Computed values

## cubic Lu2Ge2O7
HSE06 results
calculated VBM–CBM gap: 5.3 eV

## Al2InGaN4 (space group Cm)
PBE results
directional harmonic mean hole mass ⟨1/mh*⟩⁻¹: 0.635 m_0
max. Γ phonon freq. (computed cell): 694.0 cm-1
formation energy referenced to the Cm phases of In3GaN4 and Al3GaN4: 51.02 meV per atom

## CaGaC (space group #129)
r²SCAN results
electronic density of states near the Fermi level (within about 0.2 eV): 0.767 states/eV per atom
direction-averaged Drude plasma frequency: 4.010 eV
Drude ħω_p (ab-plane component): 4.754 eV
Drude plasma energy ħω_p along the c axis: 1.746 eV
ρ × λ (directional average): 11.98 10⁻¹⁶ Ω m²
basal-plane ρλ: 8.725 10⁻¹⁶ Ω m²

## AgSc(SO4)2 (space group C2/m)
r²SCAN+rVV10 results
cell volume per atom: 13 Å³ per atom

## La2Hg17 (space group #166)
r²SCAN results
ρ_calc: 12.34 g/cm^3
formation energy ΔEcp relative to the most competing phases: 54 meV per atom
atomization energy per atom: 1.01 eV per atom
DOS at the Fermi level: 0.45 per eV per atom

## Ca2Pt2Cd (space group #71)
r²SCAN+rVV10 results
formation energy ΔEcp relative to the most competing phases: -27 meV per atom

## D022 TaNi3
r²SCAN results
current spin polarisation (positive for majority spin): 0.0 %
min. plasma freq. over all directions: 4.04 eV
plasma frequency maximized over polarization directions: 4.49 eV
ρ × λ: 13.4 10⁻¹⁶ Ω m²
ρλ figure of merit along the optimum axis: 12.8 10⁻¹⁶ Ω m²
highest ρλ among the transport axes: 14.7 10⁻¹⁶ Ω m²

## ScGaAlN3 (space group #107), shear strain of +4.5% between the [110] and [001] directions
HSEsol results
calculated VBM–CBM gap: 1.8 eV

## NbFeSb (space group #216)
LDA results
frequency of the lowest Γ-point optical mode (negative values denote imaginary frequencies): 216.1 cm-1

## KLaS2 (space group #166), under 1.5 GPa pressure
PBEsol results
remark: without LO-TO splitting
ω_max(Γ): 246 cm-1

## ordered InP0.5As0.5 (space group #115), shear strain of +2.25% between the [001] and [100] directions
GFN1-xTB (tight binding) results
frequency of the lowest Γ-point optical mode (negative values denote imaginary frequencies): 33.36 cm-1

## CdAs2O6 (space group #162)
PBEsol results
cell volume per atom: 11 Å³ per atom
experimental value: volume = 10.91 Å³/atom (293 K, diffraction)

## ordered Mg0.5Zn0.5O (11-20) surface (space group #160), 9.8 Å thin film
PBE results
surface energy per unit area: 1.1 J/m²

## MgMnCl4 (space group P2/m), double counting: following, kelvin: 600
PBEsol+DMFT at 600 K, paramagnetic results
PM-phase electronic gap within DMFT: 5.2 eV
DMFT long-time local moment along one axis in the paramagnetic state, maximum over sites: 4.9 μB
largest single-axis instantaneous local moment from dynamical mean-field theory: 4.88 μB

## RbZn4As2P (space group P4/mmm)
r²SCAN results
formation energy from the elements: -0.4 eV per atom

## PdNiGe2 (110) surface (space group #25), 7.3 Å thin film
LDA results
remark: doubtful
electronic density of states near the Fermi level (within about 0.2 eV): 0.478 states/eV per atom